With DFT-HSE06, we obtain for NaLiRhCl6 (P-31c, No. 163) a calculated VBM–CBM gap of 0.8 eV.
Calculations on CrMn2SbN (P4/mmm, No. 123) with r2SCAN + spin-orbit coupling yield a magnetocrystalline anisotropy coefficient of -0.80 MJ/m³ and a magnetic anisotropy energy (MAE) of -0.12 meV per magnetic atom.
Calculations on Sc5HfMn4 (P4/mmm) with DFT-r2SCAN yield a heat of formation of 0.0 eV per atom.
Calculations on a (100) film of ScAuAg (about 9 Å thick, with Cu for the outermost Ag) with DFT-r2SCAN yield a vacuum work function of 3.8 eV.
With DFT-r2SCAN, we obtain for Sc3AsTe3 (P2_1/m, No. 11) a calculated VBM–CBM gap of 0.0 eV.
With r2SCAN+rVV10, we obtain for Nb2WTe4Se2 (R3m) a mean Nb Bader volume of 15.4 Å^3, a mean W Bader volume of 15.8 Å^3, a mean Te Bader volume of 31.6 Å^3 and a mean Se Bader volume of 26.2 Å^3.
Calculations on Ta2O5 (Cmmm, No. 65) (+2.4% biaxial strain in the (010) plane, other dimensions held) with DFT-r2SCAN yield a calculated smallest direct gap of 3.006 eV. When unstrained Ta2O5 (Amm2) is measured, the band gap is 4.0 eV (powder, diffuse reflectance).
With DFT-r2SCAN, we obtain for YTh3 (C2/m) a rigidity modulus of 31 GPa and an E of 77 GPa.
With r2SCAN with HSE06 band edges, we obtain for a ScNi/InGaP2(001) Schottky junction (remark: this method failed its lab check) an electron Schottky barrier of 0.47 eV and a hole Schottky barrier of 1.27 eV.
Calculations on CuSeO3 (P2_1/c, No. 14) (at 300 K) with r2SCAN+rVV10 yield a size of cubic forces relative to harmonic forces in per cent for classical thermal motion of 16, a 100 × τ_4ph⁻¹/τ_total⁻¹ for heat-carrying modes of 7 and a tunnelling contribution as a percentage of thermal conductivity of 8.
With DFT (LDA), we obtain for MnCoNi2 (P4/mmm, No. 123) a density of states within about 0.4 eV of the Fermi energy of 1.454 states/eV per atom, a spin polarization near the Fermi level of 18.44 % and a largest on-site spin moment of 2.395 Bohr magnetons.
With r2SCAN+U shifted to the HSE06 gap, we obtain for CrSnF5 (Immm) a refractive index n (λ → ∞) of 1.71, an electronic contribution to the dielectric constant of 2.91, an index of refraction n for 589 nm light of 1.75, a long-wavelength Δn of 0.092, a birefringence at 589 nm of 0.110 and a V-number of 22.
With DFT-r2SCAN, we obtain for the (10-10) surface of YAuO2 (P63/mmc) (9.2 Å film) an E_vac − E_CBM of 2.6 eV.
Calculations on MgGa2F6 (C2/c, No. 15) with DFT-r2SCAN yield a heat of formation of -2.9 eV per atom.
Calculations on HfVPd6 (P4/mmm, No. 123) with r2SCAN + spin-orbit coupling yield a spin magnetization μ₀M of 0.15 T.
With PET-MAD-S 1.6 (machine-learned potential), we obtain for Cu7AgP4 (P-43m, No. 215) a mean atomic volume of 14 Å³ per atom.